DFT results

[r2SCAN meta-GGA] Na2MnCr2Se6 (C2/m), at 300 K: a-axis κ_ph within one 100 nm crystallite = 3.8 W/m-K, lattice thermal conductivity along the b axis within a single 100 nm grain = 3.3 W/m-K, κ_L along c in a single 100 nm grain = 1.1 W/m-K
[r²SCAN+rVV10] R-3m BaNiF6(11-20) on Immm Rb2PtS2(011): ideal work of separation = 1.09 J/m2, minimum atom–atom distance between film and substrate = 2.57 Å, interfacial dipole = 4.24 eV
[r²SCAN with HSE06 band edges] Ag2HgGeS4 (I-42m), Cr incorporated on the Ge sublattice (Cr_Ge): donor level (+1/0) above E_v = 0.41 eV, donor level (+1/0) below E_c = 0.82 eV
[r2SCAN meta-GGA] hcp Pt (P63/mmc): plasma frequency ω_p = 8.27 eV, √⟨v_F²⟩ = 5.20 ×10⁵ m/s, resistivity–mean free path product (ρλ) = 4.26 ×10⁻¹⁶ Ω m², smallest intraband plasma frequency = 7.25 eV, plasma frequency along the direction where it is highest = 8.74 eV, figure of merit ρλ along the optimal transport axis = 3.79 ×10⁻¹⁶ Ω m²; vs experimental value: Pt (Fm-3m): plasma energy 6.6 eV (300 K, infrared Drude fit)
[r²SCAN+rVV10] Pd3AgBi(001) (Cm): γ_surf = 1.26 J/m2
[r2SCAN meta-GGA] Mg3IrAg (Cmcm): interband contribution to ε_2 at 0.5 eV = 96, interband contribution to ε_2 at 0.75 eV = 58, interband contribution to ε_2 at 1 eV = 35, interband contribution to ε_2 at 1.25 eV = 26, interband contribution to ε_2 at 1.5 eV = 17, interband contribution to ε_2 at 2 eV = 12
[r2SCAN meta-GGA] X2-Lu2SiO5(10-1), terminated by O over O and Lu: theoretical E_g(surface) = 4.59 eV
[r2SCAN meta-GGA] ZnAl (P63/mmc): magnetization M = 0.00 Bohr magnetons per atom
[HSE06 hybrid DFT] KLi6TaO6 (R-3m): theoretical band-gap energy = 6.19 eV
[r2SCAN meta-GGA] Zr4GeTa2O14 (C2/c): crystallographic density D_x = 6.65 g/cm^3, energy above the convex hull of competing phases = 32 meV atom⁻¹, cohesive energy per atom = 7.19 eV atom⁻¹
[DFT-LDA] CaScCu2Ga2 (P-3m1): density of states N(E) averaged over approximately E_F ± 0.2 eV = 0.453 states/eV per atom
[r²SCAN+U] Cu2NiTeO5 (C2/m) (remark: the magnetic order is undecided): magnetization M = 0.00 Bohr magnetons per atom
[r²SCAN+rVV10] stannite CuZn2GaSe4: elongation ratio of the Wulff shape = 1.04, equilibrium morphology flatness = 1, percentage of total facet area from the dominant form in the equilibrium morphology = 56.7 %, weighted surface energy of the Wulff shape = 0.58 J/m2, E_f of a 5 nm nanoparticle = -0.584 eV atom⁻¹, particle sphericity from the Wulff construction = 0.92
[r2SCAN meta-GGA] In2Hf3S6 (C2/m): density of states at the Fermi level with spin-orbit coupling = 0.33 per eV per atom
[HSE06 hybrid DFT] MgGeTeO6 (P-31c): optical dielectric constant = 3.37, optical refractive index = 1.84, optical birefringence = 0.185, below-gap reflectance = 0.087, clamped-ion polarisability = 10.3 Å³ per formula unit
[r2SCAN meta-GGA] Zr2InN (P63/mmc), -0.75% uniaxial strain along [0001]: average transverse strain = 0.229 %
[r²SCAN+rVV10] hexagonal Ta2AlC(0001) grown on tetragonal ZnGa2Se4(100), fit 2: minimum atom–atom distance between film and substrate = 2.52 Å, interfacial dipole = -0.587 eV
[r2SCAN meta-GGA] Ca3Au (Cmcm): real permittivity ε′ at 633 nm = -9.0, ε″(633 nm) = 7.9
[r2SCAN meta-GGA] Pd2In3 (P-3m1): density of states N(E) averaged over approximately E_F ± 0.4 eV = 0.267 states/eV per atom
[HSE06 hybrid DFT] a-SnO2, Ag in an interstitial position (Ag_i), site-averaged (remark: this method failed its lab check; a learned potential made the glass): double donor level (+2/+1) above E_v = 1.12 eV, double donor level (+2/+1) below E_c = 1.19 eV
[r2SCAN meta-GGA] stannite Cu2HgSnS4, +1.5% (001) biaxial strain: lowest zone-center optical phonon frequency (negative if imaginary) = 44.45 cm⁻¹
[Meep, on r²SCAN] TaZnAl (Amm2): extinction ratio of the wire grid at 365 nm = 31.6 dB, TM transmittance of the wire-grid polarizer at 365 nm = 65 %
[r²SCAN+U+rVV10] Pb2CuCl6 (P21/c): EFG V_zz (Pb) = -5.86 ×10²¹ V/m², EFG asymmetry parameter η at the Pb site = 0.93, EFG V_zz (Cu) = -15.6 ×10²¹ V/m², EFG asymmetry parameter η at the Cu site = 0.09, abs(C_Q) for Cu = 83.1 MHz, highest Cu NQR frequency = 41.6 MHz
[DFT (PBEsol)] VCrMo2C2N2 (P-3m1), lattice parameters set to TiCrMo2C2N2 values: density of states N(E) averaged over approximately E_F ± 0.4 eV = 0.413 states/eV per atom
[r²SCAN+rVV10] Ba2SrWO6 (C2/m), +2.25% (010) biaxial strain: theoretical minimum direct energy gap = 3.295 eV
[r2SCAN meta-GGA] MoO3 (Pna21): volume = 13.6 Å^3/atom; vs experimental value: MoO3 (Pnma): volume 12.68 Å³/atom (diffraction)
[r2SCAN meta-GGA] CaYSc2Se4 (P2/m): avg. Bader charge (Ca) = 1.41 e, avg. Bader charge (Y) = 1.72 e, avg. Bader charge (Sc) = 1.59 e, avg. Bader charge (Se) = -1.58 e
[r2SCAN meta-GGA] Nb2V2C3 (C2/m): EFG V_zz (Nb) = 5.54 ×10²¹ V/m², EFG asymmetry parameter η at the Nb site = 0.21, abs(C_Q) for Nb = 42.9 MHz, highest Nb NQR frequency = 7.12 MHz, EFG V_zz (V) = -6.60 ×10²¹ V/m², EFG asymmetry parameter η at the V site = 0.31
[r2SCAN meta-GGA] weberite-type La3NbO7 (Pnma), 300 K: size of cubic forces relative to harmonic forces in per cent for classical thermal motion = 15, four-phonon scattering as a percentage of all scattering of heat-carrying phonons = 18, percentage of κ_lat carried by phonon coherences = 37
[evGW0] wurtzite AlAs: theoretical band-gap energy = 2.84 eV; vs experimental value: AlAs (F-43m): band gap 2.16 eV (298 K)
[r2SCAN meta-GGA] Y5AlGe5 (Cmcm): formation energy from the elements = -0.90 eV atom⁻¹
[r2SCAN meta-GGA] LaRhTeO6 (P-31c): root-mean-square displacement of oxygen along the c axis at 298 K = 0.091 Å, u_rms of O perpendicular to c at 298 K = 0.084 Å